## Rb2AgNp3O12 (rubidium silver neptunium oxide) (R-3m, rhombohedral)
r2SCAN results
mean atomic volume: 17.6 A^3/atom

## EuNi2Ga3 intermetallic (Cmcm, orthorhombic)
r2SCAN results
Eu 5d partial density of states at the Fermi level per eV per Eu atom: 0.55
Eu 4f partial density of states at the Fermi level per eV per Eu atom: 0.73
Ni 3d partial density of states at the Fermi level per eV per Ni atom: 0.55
Ga 4s partial density of states at the Fermi level per eV per Ga atom: 0.028
Ga 4p partial density of states at the Fermi level per eV per Ga atom: 0.32

## LiIn2NpCl6 (lithium indium neptunium chloride) (C2/m, monoclinic)
HSE06 results
calculated electronic band gap: 2.89 eV

## Mn6Co5Ga intermetallic (Cmmm, orthorhombic)
r2SCAN results
shear modulus G: 100 GPa
elastic modulus (E): 245 GPa

## Cs2MgCdP2 (cesium magnesium cadmium phosphide) (P-4m2, tetragonal), In on the Cd site, 1 in 8
HSE06 results
calculated widest band gap in the vicinity of the Fermi level: 1.394 eV
calculated gap between the highest occupied and lowest unoccupied levels: 0.000 eV

## Ag2SnTe2Se (Cmc2_1, orthorhombic)
r²SCAN+rVV10 results
formation energy: -0.15 eV per atom

## CrZrSbO6 (P4_2nm, tetragonal), at 300 K
r²SCAN+U results
cubic anharmonicity of the forces at classical thermal amplitudes as a percentage of the harmonic term: 13
four-phonon percentage of the total scattering rate of heat-carrying phonons: 3
coherences' conductivity κ_C as a percentage of total lattice thermal conductivity: 2

## Hg3SSe2 (P3m1), -1.6% uniaxial strain along [11-20]
PET-MAD-S 1.6 (machine-learned potential) results
remark: without LO-TO splitting
highest phonon wavenumber at q = 0 (without LO–TO splitting): 262 cm^-1

## Hg2SnF6 (mercury tin fluoride) (P-1, triclinic)
r²SCAN+rVV10 results
energy above hull (E_hull): 0.0 meV atom⁻¹
cohesive energy of the solid: 3.30 eV per atom
mass density: 7.33 g/cm^3
formation enthalpy with spin-orbit coupling: -2.141 eV per atom

## BeHgZnTe3 (beryllium mercury zinc telluride) (Imm2, orthorhombic)
HSE06 results
mean atomic volume: 28.6 A^3/atom

## Im-3m Mo(110) on F-43m BAs(110)
r²SCAN+rVV10 results
remark: this method failed a lab check: work of separation
interface separation energy: 3.06 J/m²

## MnGa2Se4 (manganese gallium selenide) (I-4, tetragonal)
r2SCAN results
slope of ω(P) for the highest-energy phonon: 6.9 cm-1/GPa
Grueneisen coefficient of the highest-lying vibrational mode: 1.08
min. Grüneisen γ (modes ≥ 50 cm-1): 0.0
K: 39 GPa
lab value: bulk modulus = 44 GPa (low-pressure tetragonal phase, high-pressure X-ray diffraction)

## Tutton salt K2Co(SO4)2·6H2O
r²SCAN+U results
Weiss temperature θ_W: 0.043 K

## La3Mo4O16F (P-1, triclinic), F-on-O antisite, site 2i at 0.45 0.83 0.0, in the growth that favours it most
r²SCAN with HSE06 band edges results
midgap formation energy: -0.10 eV

## HfZrZnIn (I4/mmm), at 15 GPa
SevenNet-0 (machine-learned potential) results
remark: without LO-TO splitting
highest phonon wavenumber at q = 0 (without LO–TO splitting): 223 cm^-1

## HgRe2O8 (P-3)
r²SCAN+rVV10 results
m_e*: 2.00 m_e

## YCu4Si2 (yttrium copper silicide) (Cmmm, orthorhombic), (041)-oriented surface
r2SCAN results
vacuum work function: 4.20 eV

## Zr4ZnGa (I422)
r2SCAN results
mean Bader atomic volume of zirconium: 19.6 Å3
mean Bader atomic volume of zinc: 19.9 Å3
mean Bader atomic volume of gallium: 21.8 Å3

## monoclinic HfO2 (P2_1/c, monoclinic), O vacancy, site 4e at 0.43 0.17 0.66
r²SCAN with HSE06 band edges results
remark: further charges may be stable
ε(-1/-2) − E_v: 5.50 eV
E_c − ε(-1/-2): 0.19 eV

## La2FeNiGe4 (lanthanum iron nickel germanide) (Amm2, orthorhombic)
r2SCAN results
largest local spin moment inside an integration sphere: 2.42 μB

## CeIn3 intermetallic (Pm-3m, cubic)
r2SCAN results
remark: in its own antiferromagnetic order
magnetic moment per atom: 0.00 Bohr magnetons per atom

## VW8 intermetallic (I4/mmm, tetragonal)
r2SCAN results
remark: metallic, and in good metals electrons carry most of the heat
ratio of bulk to shear moduli (K/G): 2.05
speed of longitudinal sound waves: 5.31 km s⁻¹
shear wave velocity: 2.88 km s⁻¹
v_m: 3.22 km s⁻¹
θ_D: 383 K
minimum lattice thermal conductivity κ_min: 0.99 W/(m·K)

## α-quartz GeO2 (P3_121, trigonal), oxygen–germanium divacancy
r2SCAN results
remark: the host may rearrange around v_Ge–v_O(-4); v_Ge–v_O(-4) may not be converged; v_Ge–v_O can rearrange into a lower defect; v_Ge(-4) may not be converged; v_Ge can rearrange into a lower defect
pairing energy (positive = bound) for (V(Ge)-V(O))⁻⁴ from V(Ge)⁻⁴ + V(O)⁰: 1.47 eV

## hexagonal ZrB2(11-20) deposited on tetragonal PdSe(110)
r²SCAN+rVV10 with HSE06 band edges results
remark: this method failed a lab check: a barrier's change between two metals on one substrate
p-type barrier height: 0.74 eV